Calculated properties

At the DFT (r2SCAN) level, Cu$_8$Ga$_2$Si [C2/m, no. 12] shows a calculated bandgap energy of 0.00 eV.
According to hybrid DFT (HSE06), Zn$_5$Se$_4$Te [I-4m2, no. 119] (-2% biaxial strain in the (100) plane) has a calculated bandgap energy of 1.98 eV.
As measured, BiSCl (Pnma) has a band gap of 1.89 eV (SbSI type). According to GW (G₀W₀@r2SCAN), demicheleite-(Cl) (bismuth sulfochloride) [Pnma, no. 62] has a calculated bandgap energy of 2.83 eV.
As measured, ZrW2O8 (P213) has a band gap of 4.0 eV. According to hybrid DFT (HSE06), zirconium tungstate (ZrW$_2$O$_8$) [P-3m1, no. 164] has a calculated bandgap energy of 5.04 eV.
According to DFT (r2SCAN), Pd$_2$Al$_2$GeSi [Pnma, no. 62] has a calculated bandgap energy of 0.00 eV.
According to hybrid DFT (HSE06), C18H12CoN2S2 [P21/c] has a calculated bandgap energy of 2.05 eV.
According to DFT (r2SCAN), Zn$_2$P$_4$O$_{12}$·8H$_2$O [P-1, no. 2] has a calculated bandgap energy of 5.58 eV.
According to r2SCAN+U, NaUCl$_5$ [C2/c, no. 15] has a calculated bandgap energy of 1.95 eV.
According to hybrid DFT (HSE06), GaAlSe3 [Cmc21] has a calculated bandgap energy of 2.62 eV.
According to SCAN0, Cs$_2$TlCl$_3$ [Immm, no. 71] has a calculated bandgap energy of 5.94 eV.
According to hybrid DFT (HSE06), Tl2Bi2Se5 [P-3m1] has a calculated bandgap energy of 0.00 eV.
According to r2SCAN+rVV10, InSn$_2$Sb [I-42d, no. 122] has a calculated bandgap energy of 0.00 eV.
According to hybrid DFT (HSE06), C$_8$H$_{18}$F$_6$O$_6$P$_2$S$_2$ [R-3m, no. 166] has a calculated bandgap energy of 6.82 eV.
At the HSE06+D3 level, Fe$_2$ScSbS$_5$ [C2/m, no. 12] shows a calculated bandgap energy of 1.84 eV.
According to LAK, SnSiO$_4$ [Cmmm, no. 65] has a calculated bandgap energy of 3.35 eV.
According to DFT-PBEsol, Ru$_4$Si$_3$Ge [R3, no. 146] has a calculated bandgap energy of 0.18 eV.
According to BEEF-vdW, a (001) surface slab of MoCoNi$_2$ (about 8 Å thick ({0001} on the underlying hexagonal axes), with Pt for the outermost Co) has a calculated bandgap energy of 0.00 eV.
At the hybrid DFT (HSE06) level, Na2CeCuF8 [P-1] shows a calculated bandgap energy of 3.04 eV.
According to hybrid DFT (HSE06), BaAg$_2$ZrS$_4$ [I222, no. 23] has a calculated bandgap energy of 1.60 eV.
According to hybrid DFT (HSE06), Co$_2$Ni [Pnma, no. 62] has a calculated bandgap energy of 0.00 eV.
According to hybrid DFT (HSE06), RbKBiO$_3$ [C2/c, no. 15] has a calculated bandgap energy of 0.00 eV.
At the hybrid DFT (HSE06) level, SrTa$_4$S$_8$ [P-1, no. 2] shows a calculated bandgap energy of 0.00 eV.
At the hybrid DFT (HSE06) level, germanium difluoride (GeF$_2$) [C2/c, no. 15] shows a calculated bandgap energy of 5.00 eV.
At the hybrid DFT (HSE06) level, Ra2TeSe [R-3m] shows a calculated bandgap energy of 2.64 eV.
At the DFT (r2SCAN) level, ScTa3 [Fm-3m] shows a calculated bandgap energy of 0.00 eV.
At the r2SCAN+rVV10 level, Ru$_2$N [I4$_1$/amd, no. 141] shows a calculated bandgap energy of 0.00 eV.
According to hybrid DFT (HSE06), C$_{10}$H$_{22}$MgN$_4$O$_{16}$P$_4$ [P-1, no. 2] has a calculated bandgap energy of 5.77 eV.
At the DFT (r2SCAN) level, Li₂PaTaO₆ [No. 14] shows a calculated bandgap energy of 3.58 eV.
Measurements on Sr2TiO4 (I4/mmm) find a band gap of 3.52 eV (powder, 295 K, diffuse reflectance). According to hybrid DFT (HSE06), Sr2TiO4 [P21/c] has a calculated bandgap energy of 5.86 eV.
At the DFT-PBEsol level, MgHfZrPd [P4mm, no. 99] shows a calculated bandgap energy of 0.00 eV.
At the hybrid DFT (HSE06) level, CsTlZnSiTe4 [C2/c] shows a calculated bandgap energy of 1.73 eV.
At the hybrid DFT (HSE06) level, Mo$_9$O$_{25}$ [Pc, no. 7] shows a calculated bandgap energy of 0.00 eV.